Computed values

## Mg5CdS6 (P31m)
r²SCAN+rVV10 results
density: 2.58 g/cm³
energy above competing phases: 42 meV/atom
cohesive energy: 3.91 eV/atom

## Ba6Mn5O16 (Cmce)
r²SCAN+U shifted to the HSE06 gap results
onset of direct absorption at 1 per μm: 3.74 eV
calculated onset above band gap: 0.03 eV
onset of direct absorption at 10 per μm: 4.08 eV
direct absorption at 589 nm: 0.00 per μm
efficiency of an ideal solar cell 0.5 μm thick by direct absorption: 0.5 %

## NdMo6As2S6 (R-3), (11-20) surface
RPBE results
adsorption energy of CO by RPBE: -1.15 eV

## RbSb2(PO4)(SO4)2 (P-1, #2)
hybrid DFT (HSE06) results
calculated least direct gap: 5.65 eV
calculated band gap with spin-orbit coupling: 5.52 eV
calculated least direct gap with spin-orbit coupling: 5.58 eV

## cubic GaAs(110) covered by cubic KZnF3(110)
r²SCAN+rVV10 results
work of separation: 0.778 J/m²
shortest distance across: 2.05 Å
interface dipole: -0.988 eV

## Yb2Ni12As7 (P-6)
DFT (r2SCAN) results
calculated band gap with spin-orbit coupling: 0.00 eV
experiment: band gap = 0 eV (a metal, no gap)

## V4Mo5Cr (P4/mmm)
DFT (r2SCAN) results
field gradient Vzz (Cr): -1.02 ×10²¹ V/m²
field gradient's asymmetry (Cr): 0.00
quadrupole coupling size (Cr): 3.70 MHz
highest NQR line (Cr): 1.85 MHz

## Mg2Cd3S3Se2 (R3m, #160), -3% biaxial strain in the (0001) plane
DFT (r2SCAN) results
remark: without LO-TO splitting
highest zone-center phonon frequency: 376 cm⁻¹

## BTe (R-3m, #166), at 300 K
r²SCAN+rVV10 results
lattice thermal conductivity within one 100 nm grain (a): 30 W/(m K)
lattice thermal conductivity within one 100 nm grain (b): 30 W/(m K)
lattice thermal conductivity within one 100 nm grain (c): 0.82 W/(m K)

## Ca3Co4P4 (I-43m)
DFT (r2SCAN) results
electrons per atom (filled shells, Co 3d): 8.0
band centre from the Fermi level (filled shells, Co 3d): -2.17 eV
electrons per atom (filled shells, P 3p): 4.1
band centre from the Fermi level (filled shells, P 3p): -4.33 eV

## Na4Pa3NpN8 (R-3m, #166)
DFT (r2SCAN) results
net magnetic moment: 0.1 μB per atom

## Mg3PBrI2 (Pm, #6)
DFT-PBEsol results
remark: doubtful
hole mass (harmonic mean over directions): 0.612 m_e

## Y3Ru4Ga4 (I-43m, #217)
DFT (r2SCAN) results
plasma frequency: 2.47 eV
rms Fermi velocity: 2.58 ×10⁵ m/s
resistivity times mean free path: 21.7 ×10⁻¹⁶ Ω m²

## potassium strontium vanadate (P2_12_12_1, #19)
DFT (r2SCAN) results
volume: 15 Å³ per atom
experiment: volume = 15.72 Å³/atom (diffraction)

## InCr2Se4 (Fd-3m, #227)
DFT (r2SCAN) results
band centre from the Fermi level (filled shells, Se 4p): -3.96 eV

## ScHfFeCo (F-43m, #216)
DFT (r2SCAN) results
permittivity at 633 nm (ε1): 1.5
permittivity at 633 nm (ε2): 20

## stannite-type Cu2CdGeTe4(001) covered by tetragonal CoPt(001)
r²SCAN+rVV10 results
remark: this method failed a lab check: work of separation
work of separation: 2.09 J/m²

## rutile SnO2 (P42/mnm), Ca on Sn's site
hybrid DFT (HSE06) results
transition level above valence band (-1/-2): 1.14 eV
transition level below conduction band (-1/-2): 1.70 eV

## C23H13Cl2NO (P-1)
r²SCAN+rVV10 results
energy above hull: 227 meV/atom
cohesive energy: 5.50 eV/atom
density: 1.59 g/cm³

## BaPd2O4 (I41/a)
DFT (r2SCAN) results
bulk modulus: 98 GPa

## Hg2SnSe4 (I-4, #82)
r²SCAN+rVV10 results
band centre from the valence band top (filled shells, Se 4p): -2.35 eV

## MgCdTe2 (Pmc21), Mg vacancy
r²SCAN+rVV10 with HSE06 band edges results
remark: further charges may be stable
emission width at 300 K (electron capture at charge -1): 0.32 eV

## fergusonite ytterbium niobate
DFT (r2SCAN) results
mean electron effective mass: 39.00 electron masses

## As2TeSe2 (R-3m, #166), hole-type charge carriers
r²SCAN + spin-orbit coupling results
remark: The undoped crystal's own electrons and holes change the coefficient by 10 μV/K or more up to 10¹⁹ per cm³ at 600 K and up to 10²⁰ at 900 K, and the second set's often at heavier doping and lower temperature too. Those values, of which some even have their sign reversed, hang on the gap, and on giving electrons and holes the same relaxation time. r2SCAN usually makes a gap too narrow. HSE06 gives these bands a gap of 0.52 eV
Seebeck coefficient at 900 K (doping 1e+18 per cm³): -102 μV/K
Seebeck coefficient at 900 K (doping 1e+19 per cm³): -23 μV/K
Seebeck coefficient at 900 K (doping 1e+20 per cm³): 262 μV/K
Seebeck coefficient at 900 K (doping 1e+21 per cm³): 144 μV/K